Computed values

When Cs2NaRhF6 (P63mc) is calculated with r2SCAN+rVV10, the formation energy per atom is -2.69 eV per atom.

We ran r2SCAN on Li5Cd (P-62m) and found that its crystal density is 2.14 g/cm3, its E_hull (compound itself excluded from the hull) is 0 meV per atom, its E_coh is 1.61 eV per atom and its total DOS at the Fermi energy is 0.39 per eV per atom.

We ran r2SCAN on GdIrSi3 (I4mm, No. 107) and found that its shear modulus of elasticity is 69 GPa and its tensile modulus is 176 GPa.

We ran HSE06 on ordered LiI0.5Br0.25Cl0.25 (I-4, No. 82) and found that its computed Eg^dir is 5.49 eV.

When the Al_i^0 defect in Ga2AlP3 (P3m1, No. 156) (24-atom supercell, referenced to the pure elements) is calculated with PET-OMat-S (machine-learned potential), the energy of formation is 2.80 eV.

We ran PBEsol on BN (F-43m) (-4.5% biaxial strain in the (001) plane) and found that its compression modulus is 496 GPa. As measured, unstrained BN (zincblende, F-43m) has a bulk modulus of 401 GPa (ceramic).

When ZrN (P6_3/mmc, No. 194) is calculated with r2SCAN, the computed electronic band gap is 0.00 eV. In the lab, ZrN (phase not stated) shows a band gap of 0 eV (metallic, no gap).

We ran PBEsol on δ-WC (+1.2% [0001] uniaxial strain) and found that its intrinsic resistivity at 300 K is 11.4 μΩ-cm. Measurements on unstrained WC (WC type, P-6m2) find a resistivity of 19.2 μΩ cm.

When HfV2S4 (P2/m) is calculated with r2SCAN, the formation energy per atom is -1.53 eV per atom.

When cubic GaP (-3% (111) biaxial strain, out-of-plane dimension fixed) is calculated with LDA, the computed lowest direct bandgap is 1.986 eV. In experiments on unstrained GaP (F-43m), the smallest direct gap is 2.78 eV (E0 end point of the alloy series).

We ran PBE+U on BaMn3O4 (Pmn2_1, No. 31) and found that its crystal density is 4.69 g/cm3.

We ran r2SCAN on KSbF6 (Ccce, No. 68) and found that its crystal density is 3.44 g/cm3, its E_hull (compound itself excluded from the hull) is -118 meV per atom and its E_coh is 3.86 eV per atom. In experiments on KSbF6 (cubic, Ia-3), the density is 3.457 g/cm³.

When K3OI (Pm-3m, No. 221) is calculated with PBEsol, the formation energy per atom is -1.34 eV per atom.

When ThReAl (Imma, No. 74) is calculated with r2SCAN+rVV10, the crystal density is 12.47 g/cm3, the E_hull (compound itself excluded from the hull) is 30 meV per atom, the E_coh is 6.32 eV per atom and the total DOS at the Fermi energy is 0.74 per eV per atom.

When wurtsalt ZnZrN2 (P3m1, No. 156) is calculated with r2SCAN, the crystal density is 6.24 g/cm3, the E_hull (compound itself excluded from the hull) is -57 meV per atom and the E_coh is 5.31 eV per atom.

We ran PBE on Li8Al3Si5 (P-43m, No. 215) and found that its crystal density is 1.90 g/cm3, its E_hull (compound itself excluded from the hull) is 208 meV per atom, its E_coh is 2.91 eV per atom and its total DOS at the Fermi energy is 0.55 per eV per atom.

We ran PBEsol on 3R-CuInO2 (at 9 GPa) and found that its V/N is 12.9 Å³/atom. Measurements on CuInO2 (R-3m) at ambient pressure find a volume of 13.60 Å³/atom (diffraction).

We ran G0W0 with the Bethe-Salpeter equation (from r2SCAN) on CdAlCl4 (P-3) and found that its G0W0-BSE energy of the first direct exciton is 4.42 eV and its computed electron–hole binding energy counted in the optical gap E_opt is 0.95 eV.

When ordered Ge0.75Si0.25 (P-4m2, No. 115) (under biaxial strain of -3% in the (001) plane) is calculated with PBEsol, the Debye temperature (elastic) is 388.8 K.

When ferroelectric NaNO2 is calculated with r2SCAN, the formation energy per atom is -0.94 eV per atom. Experimentally, it has a formation enthalpy of -359 kJ/mol (rhombic, 298 K).

When NbO2(ClO2) (C2, No. 5) is calculated with r2SCAN+rVV10, the static k value is 67.9.

When ScNi2Al5 (I4/mmm) is calculated with r2SCAN, the compression modulus is 116 GPa.

We ran HSE06 on Ra2ZnP2 (Ibam, No. 72) and found that its computed electronic band gap is 1.27 eV.

When LaCrO3 (Pnma, No. 62) is calculated with HSE06, the maximum local magnetic moment is 2.40 μ_B, the spontaneous magnetization is 0.00 T and the energy change from FM to the most stable non-FM ordering is -62 meV per magnetic atom. Measurements on it find an ordered moment of 2.5 μB (orthorhombic perovskite, for Cr, neutron diffraction).

We ran r2SCAN+rVV10 on Tl4SiS4 (P21/c) and found that its crystal density is 6.70 g/cm3 and its E_coh is 3.58 eV per atom. Measurements on Tl4SiS4 (monoclinic) find a density of 6.59 g/cm³ (calculated from lattice parameters, X-ray).

When MgIrSn4 (P4/nbm) is calculated with r2SCAN, the magnetization M is 0.00 μ_B/atom.

When Te3O5F2 (P2_1, No. 4) is calculated with r2SCAN, of the electrons alone, at long wavelengths, the birefringence δ is 0.110 and the n is 2.080.

When In2ScN3 (P-3m1, No. 164) is calculated with PET-OMat-S (machine-learned potential), the lowest optical phonon frequency at Γ (imaginary shown as negative) is 101.7 cm⁻¹.

When AlBPSb (P3m1, No. 156) (at 6 GPa) is calculated with PBEsol, the V/N is 18.2 Å³/atom.

When chalcopyrite CuInSe2 is calculated with HSE06, the computed Eg^dir is 0.78 eV. Experiment gives it a band gap of 1.03 eV.

When Na2LiGa3Te6 (I4/mcm) is calculated with r2SCAN+rVV10, the crystal density is 5.13 g/cm3, the E_hull (compound itself excluded from the hull) is 41 meV per atom and the E_coh is 3.01 eV per atom.

We ran r2SCAN on monoclinic Na2CO3 and found that its highest Γ-point phonon frequency without LO–TO splitting is 1457 cm⁻¹. As measured, Na2CO3 (C2/m) has a highest zone-centre phonon of 1425 cm⁻¹ (film, 80 K, infrared absorption).